First-principles data

formula	symmetry	theory	heat capacity at constant volume (50 K) [J/(mol K)]	heat capacity at constant volume (100 K) [J/(mol K)]	heat capacity at constant volume (200 K) [J/(mol K)]	heat capacity at constant volume (298 K) [J/(mol K)]	heat capacity at constant volume (600 K) [J/(mol K)]	heat capacity at constant volume (1000 K) [J/(mol K)]	observed
Ba2Nb5O9	P4/mmm, #123	DFT-r2SCAN	48	138	262	322	376	390	-
CsNaGa2H8	R-3	DFT-r2SCAN	68	102	140	169	226	262	-
BaCu2Si2O7	Pnma, #62	DFT-r2SCAN	40	94	166	209	266	287	-
potassium trisulfide (K2S3)	Cmc2_1, #36	r²SCAN+rVV10	44.0	81.5	107.0	115.5	122.0	124.0	-
Cu2CoF6	Cc, #9	r²SCAN+U	41.4	97.2	162.9	190.8	215.1	220.5	-
Nb5Ga4	P6_3/mcm, #193	DFT-r2SCAN	50.4	131.4	192.6	209.7	220.5	223.2	-
BaTe3O7	P2_1/c, #14	DFT-r2SCAN	60	116	183	219	256	267	-
Cs3AlGe2O7	C2/c, #15	DFT-r2SCAN	88	147	212	251	299	315	-
Sr2OTe	P4/nmm, #129	r²SCAN+rVV10	37.6	65.2	86.0	92.8	98.0	99.2	-
BiMgO(PO4)	P21/c	DFT-r2SCAN	24.0	59.2	109.6	139.2	176.8	190.4	-
SnSO4	Pnma	r²SCAN+rVV10	30.6	55.2	82.8	101.4	130.2	141.6	-
lithium zinc silicate (Li2ZnSiO4)	Pmn2_1, #31	DFT-r2SCAN	12.0	40.8	98.4	134.4	177.6	191.2	-
germanium diphosphide (GeP2)	Pbam, #55	r²SCAN+rVV10	12.6	31.2	55.2	64.8	72.0	73.8	-
Y3RhO6	R-3, #148	DFT-r2SCAN	24	76	157	197	234	244	-
ScSe3	Cmcm, #63	r²SCAN+rVV10	32.0	69.2	90.4	95.2	98.8	99.2	-
PdIr2F9	P321, #150	DFT-r2SCAN	59	130	211	248	284	294	-
CeHf3O8	P1, #1	DFT-r2SCAN	37	97	186	233	278	292	-
SnSiS3	P2_1/c, #14	r²SCAN+rVV10	33.0	63.0	94.5	108.0	120.0	123.0	-
MnGa4	Im-3m, #229	DFT-r2SCAN	39.0	78.0	107.5	116.5	122.5	124.0	-
lithium gallium selenide (LiGaSe2)	Pna2_1, #33	DFT-r2SCAN	28.8	56.0	82.4	91.2	97.6	98.8	heat capacity 96.2 J/(mol K) (295 K, calorimetry)
K2MgRuH6	P-3m1, #164	DFT-r2SCAN	39	72	106	135	192	223	-
Ca10V3O12(PO4)3F2	P-6, #174	DFT-r2SCAN	126	353	626	764	945	1004	-
CaLa2Te4	P2/m, #10	r²SCAN+rVV10	91.7	143.5	165.9	170.8	173.6	174.3	-
NiV2O6	C2/c	r²SCAN+U	26.1	72.9	131.4	162.9	202.5	216.0	-